Simulation summary

Compound & Space group & Case & Method & Calculated E_gap [eV] & observed \\
\hline
PuCl6 & R-3 & - & DFT-HSE06 & 1.69 & - \\
Zn4AgIr & C2/m & - & DFT-r2SCAN & 0.00 & - \\
AuInGeS4 & I-4 & - & DFT-HSE06 & 2.07 & - \\
AlGa2N2P (100) & Imm2 & slab thickness = 8.5 Å & DFT-r2SCAN & 2.00 & - \\
Ca2RhIn3 & P63/mmc & (10-10) surface, 10.2 Å film & DFT-HSE06 & 0.00 & - \\
Sn5SSe3Te & R3m & - & DFT (LDA) & 0.28 & - \\
MgZrNi2Bi2 & I-42d & - & DFT-HSE06 & 0.31 & - \\
perovskite lanthanum rhodium oxide & - & r²SCAN-relaxed geometry & r2SCAN0 & 3.20 & band gap = 1.35 eV \\
V2BiInO8 & P2/c & 2/2 SL & sX-LDA & 2.46 & - \\
Li3AsSSe3 & Cm & ordered Cm structure with 50% unlike-atom pairs & DFT-HSE06 & 2.57 & - \\
Hf3O3N2 & Cmcm & start: r²SCAN & GW (G0W0@r2SCAN) & 4.99 & - \\
CaC2-II & C2/c & - & WC & 1.89 & - \\
Mn(NH2SO3)2·4H2O & P21/c & - & DFT-HSE06 & 5.65 & - \\
Ti6HfSiC4 & P-6m2 & on the lattice of Ti6AlSiC4 & vdW-DF2 & 0.00 & - \\
Th4SiBi3 & P2/c & - & r2SCAN+rVV10 & 0.00 & - \\
InCdCuS3 & Cm & - & r2SCAN0 & 1.99 & - \\
CoPdO2 delafossite & - & +1.2% [11-20]/[1-100] shear strain & DFT-HSE06 & 0.00 & unstrained CoPdO2 (delafossite, R-3m): band gap = 0 eV (metallic, no gap) \\
Pt2ZrCa & P4/mmm & - & r2SCAN+rVV10 & 0.00 & - \\
NiFe3 & Immm & under 8 GPa & BLYP & 0.00 & - \\
C11H12O3 & P21 & - & DFT-HSE06 & 5.24 & - \\
TiY2CaO6 & R3 & in the CaIn2TiO6 lattice & evGW@r2SCAN & 7.12 & - \\
MoRu2VN4 & P-3m1 & - & TASK & 0.00 & - \\
CrBa2O4 & Pnma & - & DFT-HSE06 & 3.27 & - \\
MnSrS2 & P21/c & - & DFT-HSE06 & 3.23 & - \\